DFT results

r2SCAN gives V7Rh in I4/mmm a length of lattice vector a of 4.209 Å, a cell length c of 11.93 Å, a volumetric mass density of 7.217 g/cm^3 and a ⟨d_NN⟩ of 2.549 Å.
r2SCAN with HSE06 band edges predicts that the K_Cs defect in Cs(NH3)NH2 in Pnma has an E_ZPL (electron capture, initial charge +1) of 3.04 eV, a relaxation energy E_rel (electron capture, initial charge +1) of 1.22 eV, a ⟨ħω⟩ (e⁻ capture, initial q = +1) of 77 meV, a classical electron capture barrier ΔE_b (initial charge +1) of 0.69 eV, an E_em (radiative e⁻ capture, initial charge +1) of 1.83 eV and a luminescence band width at 300 K for capture of an electron by the defect with charge +1 of 0.76 eV.
r2SCAN + spin-orbit coupling gives holes in YAsS in Pnma (remark: The undoped crystal's own electrons and holes change the coefficient by 10 μV/K or more up to 10¹⁹ per cm³ at 300 K, up to 10¹⁹ at 600 K and up to 10²⁰ at 900 K, and the second set's often at heavier doping and lower temperature too. Those values, of which some even have their sign reversed, hang on the gap, and on giving electrons and holes the same relaxation time. r2SCAN usually makes a gap too narrow) a Seebeck coefficient S at T = 600 K and doping concentration 1e+18 cm⁻³ of -63 μV/K, a Seebeck coefficient S at T = 600 K and doping concentration 1e+19 cm⁻³ of -11 μV/K and a Seebeck coefficient S at T = 600 K and doping concentration 1e+20 cm⁻³ of 68 μV/K.
r2SCAN predicts that Fe3NiP8 in P2/m has an elastic stiffness constant C44 of 105 GPa, an elastic stiffness constant C55 of 187 GPa, an elastic stiffness constant C66 of 189 GPa, an elastic stiffness constant C15 of -3.0 GPa, an elastic stiffness constant C25 of -4.7 GPa and an elastic stiffness constant C35 of 0.3 GPa.
r2SCAN gives MgWSiN4 in I-4 a volumetric mass density of 5.18 g/cm^3, an energy relative to competing phases of 180 meV atom⁻¹ and a cohesive energy per atom of 5.65 eV per atom.
r2SCAN shifted to the HSE06 gap predicts that Na2CdF4 in Pbam has a static refractive index n(0) of 1.43, an electronic part of the relative permittivity (ε_el) of 2.05, a refractive index at 589 nm of 1.44, a birefringence in the long-wavelength limit of 0.010, an optical birefringence at 589 nm of 0.011 and a ν_d of 74.
PET-OMat-S (machine-learned potential) predicts that Rb2NaLiS2 in P-4m2 (on the lattice of K2NaLiS2) has a min. optical phonon freq. at Γ (imag. as negative) of 69.10 cm-1.
r2SCAN gives La4O4SeS2 in Amm2 (at T = 600 K) a median mean free path (MFP) of heat-conducting phonons of 16 nm, a median phonon group velocity (heat-carrying modes) of 2.5 km s⁻¹ and a κ-weighted median phonon relaxation time of 6.4 ps.
r2SCAN+rVV10 predicts that Y5InTe4 in I4/m has a formation enthalpy of -1.4 eV per atom.
optPBE-vdW gives Ta5Ru6Pt(001) surface in Immm (slab thickness = 6.3 Å) an E_vac − E_F of 4.9 eV.
r2SCAN+rVV10 with HSE06 band edges gives the V_Cd defect in CdAlSbS in R3m (growth conditions giving the lowest defect formation energy) (remark: further charges may be stable) a formation energy (E_F = E_g/2) of 1.88 eV.
r2SCAN gives cubic cadmium(II) selenide in F-43m (under uniaxial strain of +0.75% in the [111] direction) an electron effective mass m* of 0.09 mₑ. Experiment gives CdSe (F-43m) an electron mass of 0.119 m_e (film, doped, 10.5 nm, 4.2 K, cyclotron resonance).
HSE06 gives CoCuAl2 in Pmc21 a formation enthalpy of -0.2 eV per atom.
r2SCAN predicts that Sr4Cr3O10 in I4/mmm (remark: not the ground state; doubtful: the cell may not be fully relaxed) has an electronic DOS in a window of about ±0.4 eV centered on the Fermi energy of 0.435 states/eV per atom and a maximum local spin moment of 2.133 μB.
r2SCAN predicts that Sc4AsP2Se in P2/m has a volume-normalized absorption cross section of a small nanosphere in water (400–700 nm) of 12 μm²/μm³ and a volume-normalized absorption cross section of a small nanosphere in water (700–1350 nm) of 7.9 μm²/μm³.
Boltzmann equation in PET-MAD, on a structure that the potential relaxed and DFT didn't gives LiBC in P-6m2 (temperature: 300) a fractional contribution of the wave-like channel to κ_ph at T = 300 K from the BTE using a machine-learning potential (MLP) of 0.27 %, a relative weight of the four-phonon channel in the scattering of phonons that carry heat, from MLIP-based Boltzmann transport at 300 K of 10.8 %, a phonon mean free path at which the normalized cumulative κ_L reaches 0.5 (BTE with an MLFF, T = 300 K) of 37.9 nm, an a-axis lattice thermal conductivity at 300 K (BTE, machine-learned potential) of 105.64 W/m·K, a MLIP-based phonon thermal conductivity in the b direction at 300 K from Boltzmann transport theory of 105.64 W/m·K and a κ_L along c at 300 K (MLIP-BTE) of 22.30 W/m·K.
HSE06 gives NiPtSi in Pnma a theoretical energy band gap of 0.0 eV. In the lab, NiPtSi (P-62m) shows a band gap of 0 eV (metallic, no gap).
r2SCAN+rVV10 predicts that K3LiU2Te6 in C2/m has a Bader volume averaged over K sites of 22.4 Å³, a Bader volume averaged over Li sites of 4.6 Å³, a Bader volume averaged over U sites of 22.9 Å³ and a Bader volume averaged over Te sites of 50.6 Å³.
r2SCAN predicts that SrCaO2 in I4_1/amd has a strongest IR peak position of 169 cm-1, a maximum IR mode intensity of 1115 km/mol, a total infrared intensity of 2653 km/mol and a highest polar LO phonon frequency of 527 cm-1.
SCAN gives Ca4MgTe5 in R-3m (remark: doubtful: it includes the strain energy of another functional's geometry) a formation enthalpy of -1.7 eV per atom.
r2SCAN gives SrRh6SiP3 in P-6m2 a formation enthalpy of -0.9 eV per atom.
r2SCAN gives Be2GeSiP4 in I-4 (temperature: 300) a r2SCAN Boltzmann-transport lattice thermal conductivity κ_l along the best-conducting direction at 300 K of 78.00 W/m·K, a direction-averaged phonon thermal conductivity of the isotopically pure crystal at 300 K from the Boltzmann transport equation with r2SCAN of 86.11 W/m·K, a proportion of heat-carrying phonon scattering due to four-phonon interactions in an r2SCAN BTE calculation at 300 K of 4.6 %, a thermal-conductivity-weighted median phonon mean free path at 300 K from r2SCAN BTE calculations of 621.9 nm, an a-axis lattice thermal conductivity at 300 K (r2SCAN, phonon BTE) of 78.00 W/m·K and a phonon thermal conductivity along b at 300 K from r²SCAN Boltzmann transport calculations of 78.00 W/m·K.
r2SCAN+U gives Bi2CoRuO8 in Cmmm a theoretical direct band gap deformation potential ∂E_g,dir/∂ln V of -3.10 eV, a fractional change in magnetic moment per fractional change in volume of 0.75 and an incompressibility K of 154 GPa.
HSE06 gives TlZnRuF6 in Imma a theoretical energy band gap of 2.6 eV.